| Compound | Symmetry | System | Method | Remark | Result | experiment |
|---|---|---|---|---|---|---|
| anticotunnite Li₂S | - | (100) in-plane biaxial strain of -0.5% | DFT (r2SCAN) | without LO-TO splitting | top zone-centre optical mode 476 cm⁻¹ | unstrained Li2S (Fm-3m): highest zone-centre phonon = 373 cm⁻¹ (powder, Raman spectroscopy) |
| YFeGe₂O₇ | C2/m | - | hybrid DFT (HSE06) | - | calculated bandgap energy 4.18 eV | - |
| SnNb6S8 | P-3 | - | DFT (r2SCAN) | - | single-crystal elastic constant C15 3.2 GPa | - |
| YAlO3 | Pnma | interstitial O | r2SCAN with HSE06 band edges | further charges may be stable | unpaired electron count at charge +1 1; unpaired electron count at charge 0 0.00; unpaired electron count at charge -2 0.00 | - |
| ordered InAs₀.₇₅P₀.₂₅ | P4̄3m | magnesium substituting for indium (Mg(In)), growth conditions most conducive to defect formation | r2SCAN+rVV10 with HSE06 band edges | - | midgap formation energy 0.66 eV | - |
| CaRuRh₂Ga₄ intermetallic | R3̄m | - | DFT (r2SCAN) | metallic, and in good metals electrons carry most of the heat | Pugh's ductility index (B/G) 1.86; longitudinal speed of sound 4.79 km/s; shear wave velocity 2.68 km/s; average sound velocity 2.98 km/s; Debye temperature TD 347 K; κ_min 0.86 W/(m·K) | - |
| zinc tin selenide (Zn₂SnSe₄) | I4̄ | antisite selenium on the tin sublattice (Se(Sn)) | r2SCAN+rVV10 with HSE06 band edges | - | emission linewidth at 300 K for hole capture by the -1 charge state 0.44 eV | - |
| CsRbSeF₆ | P3m1 | - | DFT (r2SCAN) | - | convex hull distance ΔE_hull 4 meV atom⁻¹; E_coh 3.42 eV atom⁻¹; density ρ 4.27 g/cc | - |
| GaAl3N4 | Pmn21 | - | DFT (r2SCAN) | - | electron m* (∥ c) 0.29 m_e; electron effective mass me* along the a direction 0.30 m_e; conduction-band effective mass along b 0.32 m_e | - |
| strontium tin sulfide (SrSn₃S₄) | R3̄m | - | SevenNet-0 (machine-learned potential) | without LO-TO splitting | top zone-centre optical mode 250 cm⁻¹ | - |
| SnGe2Si | I-42d | at 300 K | DFT (r2SCAN) | - | median mean free path (MFP) of heat-conducting phonons 410 nm; v_median of heat-carrying phonons 2.5 km/s; median lifetime of heat-carrying phonons 150 ps | - |
| rutile SnO2 | P42/mnm | Cl on O's site, in the growth that favours it most | r2SCAN with HSE06 band edges | further charges may be stable | midgap formation energy 1.38 eV | - |
| calcium nickel oxide (CaNi₂O₄) | P2/c | neutral vacant oxygen site (Vac(O)), 4g site at (0.3, 0.18, 0.59), under O-rich conditions | r2SCAN+U | - | formation enthalpy 1.91 eV | - |
| B20 NiSi | P2₁3 | - | DFT (r2SCAN) | - | colour parameter L* 79; CIELAB a* 1; b* (CIELAB color) 3; chroma C* 3 | - |
| Ta3W2Mo | P4/mmm | - | DFT (r2SCAN) | - | optical dielectric constant (real part, 633 nm) -3.2; ε2 at 633 nm 15 | - |
| rubidium thallium indium chloride (RbTlInCl₃) | C2/m | - | r2SCAN+rVV10 | - | convex hull distance ΔE_hull 78 meV atom⁻¹; E_coh 3.09 eV atom⁻¹; density ρ 4.46 g/cc; SOC-corrected formation energy -1.430 eV atom⁻¹ | - |